Computed values

crystal & symmetry & system & theory & remark & result & observed \\
\hline
Mg$_{2}$Be$_{3}$Se$_{4}$Te & Imm2 & - & HSE06 & - & calculated minimum direct band gap 2.644 eV & - \\
ordered In$_{0.5}$Ga$_{0.5}$P & Cmmm & 3 + 3 superlattice & HSE06 & - & density 4.240 g/cm3; nearest-neighbor distance averaged over all atoms 2.417 Å; unit cell dimension a 9.702 Å; unit-cell edge length b 9.840 Å; cell length c 12.13 Å; mean bond length at the In site for 4-fold coordination 2.541 Å & - \\
osmium oxide OsO$_{2}$ & P4$_{2}$/mnm & - & LAK & - & ΔH$_{f}$ -1.21 eV/atom & formation enthalpy -70.4 kcal/mol (298 K) \\
beta-TeO$_{3}$ & - & nickel incorporated on the tellurium sublattice & r2SCAN with HSE06 band edges & - & (3+/+) thermodynamic transition level above the valence band edge 1.09 eV; (3+/+) thermodynamic transition level below the conduction band edge 1.84 eV; (+/0) thermodynamic transition level above the valence band edge 1.17 eV; donor ionization energy (+/0) 1.76 eV; acceptor ionization energy (0/-) 1.49 eV; (0/-) thermodynamic transition level below the conduction band edge 1.44 eV & - \\
NiRhPt intermetallic & Cm & - & r2SCAN with spin–orbit coupling & - & magnetocrystalline anisotropy constant 3.17 MJ/m³; magnetic anisotropy energy (MAE) 0.40 meV per magnetic atom; magnetic anisotropy field H$_{K}$ 14 T; dimensionless magnetic hardness (κ) 3.41; theoretical maximum energy product 68 kJ/m³; net spin magnetization 0.58 T & - \\
HfS2 & Fd-3m & - & GW (G₀W₀@r2SCAN) & - & calculated band gap 1.79 eV & HfS2 (1T layered, P-3m1): band gap 2.0 eV \\
K3O(NO2) & I4cm & - & r²SCAN & - & EFG tensor eigenvalue V$_{zz}$ for N -11.0 ×10²¹ V/m²; η of the EFG at N 0.21; absolute value of eQV_zz/h at the nitrogen nucleus 5.45 MHz; maximum nitrogen nuclear quadrupole resonance (NQR) frequency 4.37 MHz & - \\
C16H14O4S2 & P-1 & - & r2SCAN+rVV10 & - & electron effective mass m$_{e}$* at 12° to [110] 12 m_e; electron effective mass m$_{e}$* at 2° to [1$\bar{1}$0] 23 m_e & - \\
Ca$_{2}$Ru$_{2}$Ga intermetallic & Immm & - & r²SCAN & - & Ru–Ru nearest-neighbor distance 2.37 Å; nearest-neighbour Ru–Ga distance 2.56 Å; nearest-neighbour Ca–Ru distance 3.10 Å & - \\
BaCa2Sb2 & P-3m1 & - & r²SCAN & - & calculated minimum direct band gap 1.830 eV & - \\
VRuIrGa intermetallic & F$\bar{4}$3m & - & r²SCAN & - & 4s orbital population per Ga atom (occupied states) 1.1; Ga 4s-band center vs. E$_{F}$ (occupied states) -8.18 eV; 4p orbital population per Ga atom (occupied states) 2.4; Ga 4p-band center vs. E$_{F}$ (occupied states) -4.71 eV & - \\
F-43m BN(110) on I-42d CuGaS2(110) & - & - & r2SCAN+rVV10 with HSE06 band edges & - & ΔE$_{v}$ (film relative to the substrate) -1.73 eV; ΔE$_{c}$ (film relative to the substrate) 1.88 eV & - \\
Y$_{2}$Ga intermetallic & Pnma & - & r2SCAN+rVV10 & - & maximum atomic magnetic moment μ$_{max}$ 0.22 μB; magnetisation μ$_{0M}$ 0.14 T; Fermi-level spin polarization magnitude 30 %; ferromagnetic stabilization energy relative to the lowest competing magnetic order 15 meV per magnetic atom & - \\
ReNi & P4/mmm & - & r²SCAN & - & K$_{0}$ 308 GPa & - \\
GaAl7P8 & P3m1 & - & HSE06 & - & calculated largest energy gap near the Fermi level 2.474 eV; calculated E$_{gap}$ (HOMO-LUMO) 2.474 eV & - \\
CaIrO3 & Cmcm & (110) surface, 6.0 Å film & r²SCAN & doubtful: it includes the strain energy of another functional's geometry & surface energy σ 1.57 J/m² & - \\
bixbyite In$_{2}$O$_{3}$ & Ia$\bar{3}$ & complex formed by magnesium incorporated on the indium sublattice and zinc incorporated on the indium sublattice & HSE06 & - & binding energy of the complex for E$_{F}$ at midgap (positive if bound) 0.48 eV; binding energy of the complex for E$_{F}$ at the CBM (positive if bound) -0.37 eV; binding energy of the complex for neutral defects (positive if bound) 1.51 eV & - \\
cubic perovskite SrNbO3 & Pm-3m & neutral O vacancy, O-rich & r²SCAN & - & unrelaxed formation energy E$_{f}$ 6.60 eV & - \\
half-Heusler lithium zinc nitride (110)/cubic cadmium selenide (110) heterointerface & - & - & r2SCAN+rVV10 with HSE06 band edges & - & ΔE$_{v}$ (film relative to the substrate) 0.304 eV; ΔE$_{c}$ (film relative to the substrate) 0.813 eV & - \\
amorphous Sb30Ge6Se57Te7 & - & - & r2SCAN+rVV10 & a learned potential made the glass & density 5.034 g/cm3; elastic modulus (E) 16.605 GPa; mean coordination number 2.527; average bond distance 2.603 Å; formation energy -0.168 eV/atom & - \\
silver indium fluoride AgInF$_{5}$ & Immm & - & r²SCAN & - & ⟨q$_{Bader}$⟩(Ag) 1.34 e; ⟨q$_{Bader}$⟩(In) 2.24 e; ⟨q$_{Bader}$⟩(F) -0.72 e & - \\
strontium yttrium bismuth oxide Sr$_{2}$YBiO$_{6}$ & R$\bar{3}$ & - & r²SCAN & - & ⟨q$_{Bader}$⟩(Sr) 1.63 e; ⟨q$_{Bader}$⟩(Y) 2.22 e; ⟨q$_{Bader}$⟩(Bi) 2.62 e; ⟨q$_{Bader}$⟩(O) -1.35 e & - \\
uranium tungsten oxide UW$_{3}$O$_{11}$ & Pmma & - & r2SCAN+U & - & ⟨q$_{Bader}$⟩(U) 2.95 e; ⟨q$_{Bader}$⟩(W) 3.17 e; ⟨q$_{Bader}$⟩(O) -1.13 e & - \\
ScPt5Sb & P4/mmm & +1.2% uniaxial strain along [100] & HISS+SOC & - & V/N 17.0 Å3/atom & - \\
yttrium scandium oxide Y$_{3}$ScO$_{6}$ & Cmc2$_{1}$ & hydrogen interstitial & r2SCAN with HSE06 band edges & - & (+/-) thermodynamic transition level above the valence band edge 3.35 eV; (+/-) thermodynamic transition level below the conduction band edge 2.04 eV & - \\
gold tin selenide AuSnSe$_{4}$ & C2/m & - & r2SCAN+rVV10 & - & Au 5d projected DOS at the Fermi level (states/eV per Au atom) 0.20; Sn 5s projected DOS at the Fermi level (states/eV per Sn atom) 0.029; Sn 5p projected DOS at the Fermi level (states/eV per Sn atom) 0.022; Se 4p projected DOS at the Fermi level (states/eV per Se atom) 0.34 & - \\
KCrTeO$_{6}$ & P312 & - & r²SCAN & - & nearest-neighbour Cr–O distance 1.86 Å; nearest-neighbour Te–O distance 1.93 Å; nearest-neighbour K–O distance 2.77 Å & - \\
NaF2 & Immm & - & r²SCAN & - & F–F nearest-neighbor distance 1.95 Å; nearest-neighbour Na–F distance 2.36 Å & - \\
Fr$_{3}$(B$_{12}$H$_{12}$)Br & R$\bar{3}$m & - & r²SCAN & - & electron mass m* in the basal (ab) plane 0.38 m_e; conduction-band effective mass along c 0.44 m_e & - \\
thallium gold thorium telluride TlAuThTe$_{3}$ & Cmcm & - & r2SCAN+rVV10 & - & energy separation ΔE to the next valence band 0.13 eV & - \\
La$_{3}$Ir$_{7}$Cu$_{2}$ intermetallic & R$\bar{3}$m & - & r²SCAN & - & unscreened free-electron (Drude) plasma energy 2.50 eV; smallest principal Drude plasma energy ħω_p 2.09 eV; energy of the lowest-lying plasmon 12.98 eV; localized surface plasmon resonance quality factor −ε$_{1}$/ε$_{2}$ at 633 nm 0.33; total solar absorptance of an opaque surface 36 %; daylight transmission at 10 nm thickness 18 % & - \\
Mn$_{3}$Pd$_{12}$Sn intermetallic & P4/mmm & - & r2SCAN with spin–orbit coupling & - & net spin magnetization 0.71 T & - \\